Q: What does r²SCAN give for potassium pentafluorobismuthate(III) (K2BiF5) [#62]?
A: The total (electronic + ionic) dielectric constant is 9.1.

Task: estimate the r²SCAN result for GeO2 [I-42d].
Answer: total (electronic + ionic) dielectric constant 4.9
When GeO2 (P42/mnm) is measured, the static permittivity is 14.5 (single crystal, in the basal plane, infrared reflectance).

Task: estimate the BLYP result for γ'-Bi2MoO6 (remark: it relaxed far from the starting structure).
Answer: total (electronic + ionic) dielectric constant 33.4

Q: What does r²SCAN give for strontium aluminum niobate (Sr2AlNbO6) [#225]?
A: The total (electronic + ionic) dielectric constant is 25.7.
In experiments on it, the static permittivity is 18.7 (polycrystal, 90 K, capacitance bridge).

Q: What does r2SCAN and r2SCAN+rVV10 give for ScSiSe3 [R-3]?
A: The total (electronic + ionic) dielectric constant is 11.7.